DFT results

In5GaSe6 (space group Cm), sheet, 2 layers | PET-OMAD-S+D3(BJ) (machine-learned potential) | cleavage energy: 0.50 J/m2
InGaSSe (space group P3m1), 2D sheet, 1 layer | LDA | hole mass (harmonic mean over directions): 0.273 m_e
Ti₄NbGe₃ (space group P3̄1m), Heᵢ | r²SCAN | binding energy of one added He atom: -2.01 eV | volume that one added He atom takes up: 4.4 Å³ | change of the cell's net moment with one He atom added: 0.00 μB
YScGaN3 (space group P3m1), -2.25% biaxial strain in the (0001) plane | GGA-PBEsol | elastic constant C13: 116.9 GPa | elastic constant C33: 431.6 GPa | elastic constant C44: 85.59 GPa | energy relative to the unstrained cell: 17.27 meV/atom | mean in-plane stress, positive in tension: -10.70 GPa | Poisson's ratio (Hill average): 0.304
AlN, +1% biaxial strain in the (0001) plane | GGA-PBEsol | bulk modulus: 189 GPa; vs lab value: unstrained AlN (wurtzite, P63mc): bulk modulus = 210 GPa (300 K, adiabatic, derived from single-crystal stiffnesses)
3R-WS2 (space group R3m), sheet, 3 layers | vdW-DF | cleavage energy: 0.36 J/m2
KLiHI (space group P4mm) | GGA-PBE | volume: 28.3 Å³/atom
Rb₂Na₂BaP₂ (space group P2₁/m) | HSE | theoretical band gap: 1.37 eV
Cr3Si-type Ti₃Pt | EAM (force field) | volume: 17.2 Å³/atom; vs lab value: volume = 15.91 Å³/atom (diffraction)
Mn₂O₃ (space group Immm) | r²SCAN | shear modulus: 65 GPa | Young's modulus: 174 GPa
Na₂PtAs₂ (space group Cmcm) | GGA-PBE | density: 5.63 g/cm³ | energy above competing phases: 20 meV/atom | cohesive energy: 3.16 eV/atom | states at Fermi level: 0.27 per eV per atom
TiAsSe (space group Immm) | r²SCAN+rVV10 | volume: 17.8 Å³/atom
Cs₃Nb(O₂)₄ (space group I4̄2m) | r²SCAN | electronic permittivity by r2SCAN: 2.88
α-ThSi2-type YbSi₂ | r²SCAN+rVV10 | net magnetic moment: 0.00 μB/atom
WC-type OsB | r²SCAN | net magnetic moment: 0.00 μB/atom
Ba₂PdHg (space group Fm3̄m) | anisotropic Eliashberg theory in PBEsol | superconducting temperature by anisotropic Eliashberg theory: 1.3 K